DFT results

Calculations on AuTiF₆ in P1̄ with r2SCAN+U+rVV10 yield a ⟨q_Bader⟩(Au) of 1.32 e, a ⟨q_Bader⟩(Ti) of 2.57 e and a ⟨q_Bader⟩(F) of -0.65 e.
With r2SCAN+rVV10, we obtain for YTe₂Se in Cmcm a lightness (L*) of 80, a redness (a*) of 7, a CIELAB b* of 21 and a CIELAB chroma C* of 22.
Calculations on a (101)-oriented PbLu₂Se₄ surface in Pnma with r2SCAN+rVV10 yield an E_surf of 0.8 J m-2.
With TM, we obtain for W₃N in P6₃22 an E_f of 0.0 eV/atom.
With r2SCAN+U, we obtain for Na₆Cu₃Ti₂GeO₁₂ in P1̄ a lowest optical phonon frequency at Γ of 138 1/cm.
Calculations on Ba2YAlO5 in P21/c with DFT-r2SCAN yield a 1D u_rms(Ba) at 298 K of 0.092 angstrom, a 1D u_rms(Y) at 298 K of 0.069 angstrom, a 1D u_rms(Al) at 298 K of 0.067 angstrom and a 1D u_rms(O) at 298 K of 0.102 angstrom.
Calculations on CoRuNiAl in P4/mmm (m/n superlattice, m = 2, n = 2) with DFT-r2SCAN yield a calculated energy band gap of 0.0 eV.
Calculations on PbSn₂Se₃ in P3̄m1 with r2SCAN+rVV10 yield a real part of the dielectric constant at a wavelength of 633 nm of 21 and an imaginary part of the dielectric function at 633 nm of 36.
Calculations on electron transport in Pb₂Se₅ in P1 with r2SCAN + SOC (remark: The undoped crystal's own electrons and holes change the coefficient by 10 μV/K or more up to 10¹⁸ per cm³ at 300 K, up to 10¹⁹ at 600 K and up to 10²⁰ at 900 K, and the second set's often at heavier doping and lower temperature too. Those values hang on the gap, and on giving electrons and holes the same relaxation time. r2SCAN usually makes a gap too narrow. HSE06 gives these bands a gap of 0.59 eV) yield a max. power factor/τ (T = 300 K) of 23 ×10¹⁰ W/(m K² s), a max. power factor/τ (T = 600 K) of 49 ×10¹⁰ W/(m K² s) and a max. power factor/τ (T = 900 K) of 66 ×10¹⁰ W/(m K² s).
With DFT-r2SCAN, we obtain for Tl3BS3 in P21/m an electronic contribution to the dielectric constant from r2SCAN of 7.75.
With DFT-HSE06, we obtain for iridium pentafluoride in C2/c a calculated energy band gap of 1.8 eV.
Calculations on MgZn₂Ga₂ in I4/mmm with DFT-r2SCAN yield a dip position in the reflection spectrum of 490 nm and a reflectance at the local minimum of the reflection spectrum of 55 %.
With r2SCAN+U, we obtain for Ni(VO)₂(PO₄)₂·4H₂O in I4/m (at a temperature of 300 K) a force from third-order IFCs as % of that from second-order IFCs at classical thermal displacements of 16.
Calculations on CuPtOCl₂ in C2/c (cell parameters taken from PdPtOCl₂) with TM (remark: doubtful: a missing or small moment may come from starting with too little spin, or none) yield a DOS near EF (about ±0.2 eV) of 0.597 states/eV per atom.
Calculations on vanadium incorporated on the silicon sublattice in BaSi₂O₂N₂ in Pbcn with r2SCAN with HSE06 band edges yield a spectral width of the emission at T = 300 K (h⁺ capture, initial q = 0) of 0.73 eV.
Calculations on CuSn₄S₈ in F4̄3m with r2SCAN+rVV10, for its lowest face yield a surface energy of 0.21 J m-2 and an electron work function of 5.23 eV.
Calculations on NbNi₂Al₅ in I4/mmm with DFT-r2SCAN yield a K0 of 149 GPa.
With SevenNet-0 (machine-learned potential), we obtain for AuNiSb2 in P-3m1 a modulus of rigidity (Hill average) of 18.43 GPa, a Hill Young's modulus EH of 51.72 GPa, a second-order elastic constant C11 of 116.0 GPa, a second-order elastic constant C12 of 77.49 GPa, a second-order elastic constant C13 of 74.17 GPa and a second-order elastic constant C33 of 120.1 GPa.
Calculations on tristrontium magnesium disilicate in C2/c with DFT-r2SCAN yield a maximum phonon wavenumber of 1073 1/cm, a mean vibrational frequency of 395 1/cm, an equivalent Debye temperature for the first phonon frequency moment of 758 K, a largest gap in the phonon spectrum of 289 1/cm, an energy of zero-point lattice vibrations of 73.5 meV/atom and a specific heat capacity at constant volume cV (T = 298 K) of 0.542 kJ/(kg K).
With DFT-r2SCAN, we obtain for a (110)-oriented distrontium cerate surface in Pbam (outermost layer Sr, subsurface O, from the bulk band edges) a surface electron affinity of 1.3 eV.
Calculations on LiBiTi₂O₆ in P4mm with DFT-PBEsol (remark: doubtful) yield an electron effective mass of 0.96 m0.
With r2SCAN and r2SCAN+rVV10, we obtain for YBiSe3 in P21/m a highest polar longitudinal optical phonon frequency of 237 1/cm.
With HSE06 + SOC, we obtain for electrons in PbZrS3 in Pnma a thermopower at 900 K for a doping level of 1e+18 cm⁻³ of -724 μV K⁻¹, a thermopower at 900 K for a doping level of 1e+19 cm⁻³ of -526 μV K⁻¹, a thermopower at 900 K for a doping level of 1e+20 cm⁻³ of -328 μV K⁻¹ and a thermopower at 900 K for a doping level of 1e+21 cm⁻³ of -133 μV K⁻¹.
Calculations on Rh2O3(II)-type gallium oxide with DFT-r2SCAN (remark: without LO-TO splitting) yield an ω_max(Γ) of 736 1/cm. As measured, Ga2O3 (monoclinic beta, C2/m) has a highest zone-centre phonon of 766.7 cm⁻¹ (single crystal, 300 K, Raman scattering).
With r2SCAN+rVV10, we obtain for MgAgBi in R3m a ρ × λ (worst axis) of 33.8 ×10⁻¹⁶ Ω m².
With r2SCAN+rVV10 shifted to the HSE06 gap, we obtain for K₂Ca₃Br₈ in C2/m a direct absorption onset at α = 1 μm⁻¹ of 5.99 eV, a calculated energy difference ΔE (absorption onset minus band gap) of 0.14 eV, a direct absorption onset at α = 10 μm⁻¹ of 6.45 eV, a direct absorption coefficient at 589 nm of 0.00 per μm and a η_max of an ideal 0.5 μm thick solar cell (direct transitions only) of 0.0 %.
With DFT-HSE06, we obtain for In₄Ga₃P₃As₄ in R3m (pressurized to 4.5 GPa) an atomic volume of 23 Å³ per atom.
Calculations on Cd(0001) deposited on Li₂CO₃(001) with r2SCAN+rVV10 (remark: this method failed a lab check: a work of adhesion's change between two substrates) yield a work of separation (WoS) of 0.33 J m-2, an adhesion energy Wad (capped at twice the metal's surface energy) of 0.33 J m-2 and a Young's contact angle of 107 degrees.
With PBEsol+DMFT, we obtain for ruthenium incorporated on the iridium sublattice in HfMnIr₂ in Fm3̄m (site fraction 1/16) a max. long-lived d moment (PM state) of 4.019 μB and a max. d-shell μ_inst of 4.112 μB.
With r2SCAN+rVV10, we obtain for ZrBi₂ in Pnnm a C11 of 132 GPa, a C12 of 50.3 GPa, a C13 of 51.0 GPa, a C22 of 134 GPa, a C23 of 58.4 GPa and a C33 of 117 GPa.
Calculations on La2CuInS5 in Pnma (at 300 K) with DFT-r2SCAN yield a force from third-order IFCs as % of that from second-order IFCs at classical thermal displacements of 19, a four-phonon scattering as a percentage of all scattering of heat-carrying phonons of 14 and a tunnelling contribution as a percentage of thermal conductivity of 23.
With r2SCAN+rVV10, we obtain for the ZrIr₃(100)/SrTiO₃(100) interface a shortest distance across the interface of 2.10 angstrom and a potential step due to the interface dipole of 0.720 eV.